Computed values

With PBEsol, we obtain for TaMo2 (No. 139) a bulk modulus of 260 GPa. Calculations on La2Co2O3Se2 (No. 139) with r2SCAN yield a largest atomic moment of 2.39 μB, a magnetisation of 0.00 T and a lead of parallel spins over the best other order of -36 meV per magnetic atom. Experimentally, it has an ordered moment of 3.5 μB (for Co, at 10 K, by neutron diffraction, on a powder). Calculations on a (101)-oriented surface of Ta2Si (No. 140) with r²SCAN+rVV10 yield a surface energy of 3.07 J/m². Calculations on Bi2Sn2Te5 (No. 164) with optB86b-vdW yield a theoretical band gap of 0.00 eV. With r²SCAN+rVV10, we obtain for PbBrCl3 (P21/c) a volume of 28.2 Å³ per atom. Calculations on MgAl2O4 spinel (-3% (001) biaxial strain) with PBEsol yield a lowest optical phonon at the zone centre (negative if imaginary) of 244.8 cm⁻¹, a mean lattice thermal conductivity at 300 K of 35.80 W/(m K), a lattice thermal conductivity across the c axis at 300 K of 36.29 W/(m K), a lattice thermal conductivity along the c axis at 300 K of 34.83 W/(m K) and a mean lattice thermal conductivity at 300 K with a single isotope of each element of 36.22 W/(m K). When unstrained MgAl2O4 (spinel, Fd-3m) is measured, the thermal conductivity is 15.1 W/(m K) (ceramic) and the thermal conductivity is 14.6 W/(m K) (300 K). With r2SCAN, we obtain for RhBe3 (No. 194) a density of 5.78 g/cm³, an energy above competing phases of 32 meV/atom, a cohesive energy of 4.67 eV/atom and a states at Fermi level of 0.27 per eV per atom. Calculations on K3CoF6 (P-1) with r²SCAN+U yield a density of 3.18 g/cm³ and an energy above competing phases of 6 meV/atom. When K3CoF6 (cubic, Fm-3m) is measured, the density is 3.11 g/cm³. With HSEsol, we obtain for MgZnTe2 (P-4m2) a magnetic moment of 0.00 μB per atom. Calculations on CsBrF6 (No. 148) with PBEsol yield an elastic constant C33 of 28.83 GPa, an elastic constant C44 of 3.33 GPa, a Poisson's ratio (Hill average) of 0.266, a longitudinal speed of sound in a polycrystal of 2.251 km/s, a transverse speed of sound in a polycrystal of 1.272 km/s and an elastic Debye temperature of 160.4 K. With PBEsol, we obtain for MgCdSe2 (No. 156) (fixed MgZnSe2 cell) a hole mass (harmonic mean over directions) of 0.358 m_e. With r²SCAN+rVV10, we obtain for Cs3Ti2Cl9 (No. 194) a largest atomic moment of 0.73 μB, a magnetisation of 0.00 T and a lead of parallel spins over the best other order of -114 meV per magnetic atom. Calculations on LiPdAl2 (No. 225) with PBEsol with the coupling to phonons yield a Sommerfeld coefficient γ of 2.73 mJ/(mol K²). Calculations on CaB2O4-I with HSE06 yield a static dielectric constant of 7.4. With r²SCAN, for the best-conducting or the mean polarisation, we obtain for PtGa (P213) an energy of the lowest plasmon for the best-conducting or the mean polarisation of 18.16 eV. Calculations on LuCI (No. 12) with r²SCAN+rVV10 yield a formation energy of -0.97 eV per atom. With r²SCAN, of the electrons alone, at long wavelengths, we obtain for ZrSnS4 (No. 10) a birefringence of 0.811 and a refractive index of 2.830. Calculations on Co4P (P213) with r2SCAN yield a largest atomic moment of 1.79 μB, a magnetisation of 1.30 T, a size of the spin polarisation at Fermi level of 77 % and a lead of parallel spins over the best other order of 87 meV per magnetic atom. With r2SCAN, we obtain for Li2NCl2 (No. 139) an electronic permittivity by r2SCAN of 2.62. Calculations on TlAuI4 (C2/c) with HSE06 yield a theoretical band gap of 1.42 eV. Calculations on tetragonal TaRu with r2SCAN yield a density of 14.89 g/cm³, a cohesive energy of 7.48 eV/atom and a states at Fermi level of 0.92 per eV per atom. Experimentally, it has a density of 14.83 g/cm³ (L1_0). Calculations on EuSb2O4Cl (P4/mmm) with r2SCAN yield a volume of 16.0 Å³ per atom. With r2SCAN, we obtain for Pb2GaTaO6 (No. 225) (spin polarization neglected) a density of 10.09 g/cm³ and a cohesive energy of 5.46 eV/atom. With BLYP, we obtain for ScGaN2 (No. 156) (+2% (11-20) biaxial strain) a theoretical smallest direct gap of 1.804 eV. Calculations on MgHf2N3 (P-3m1) with r²SCAN+rVV10 yield a density of 10.43 g/cm³, an energy above competing phases of 37 meV/atom, a cohesive energy of 6.74 eV/atom and a states at Fermi level of 0.15 per eV per atom. With r²SCAN+rVV10, we obtain for CaBi2HgO4 (No. 123) a formation energy of -1.63 eV per atom. With r²SCAN+rVV10, we obtain for KBa2AlTe4 (No. 121) a formation energy of -1.47 eV per atom. Calculations on CaGa2Ge2O8 (No. 14) with r2SCAN yield a volume of 13.9 Å³ per atom. With MS2, we obtain for rutile SnO2 (No. 136) (-1.5% (001) biaxial strain) a hole mass (harmonic mean over directions) of 1.404 m_e. With PBE, we obtain for a neutral Te-site vacancy in rock salt BaTe (No. 225) (Te-rich environment, 32 atoms per supercell) (remark: doubtful: it includes the strain energy of another functional's geometry) a formation energy of 4.93 eV. Calculations on Ag2CuZrF8 (No. 2) with r2SCAN yield a largest atomic moment of 0.74 μB, a magnetisation of 0.00 T and a lead of parallel spins over the best other order of -0.7 meV per magnetic atom. With PBEsol, we obtain for a neutral Ga-site vacancy in InGaN2 (No. 115) (supercell of 32 atoms) a net spin moment of the cell of 2.987 μB and a largest spin moment on one atom of 0.422 μB.